Table 2. Electron affinity of some elements
Element	EA (eV)
Pr	0.11
Kr	unbound
Co	0.66
Si	1.39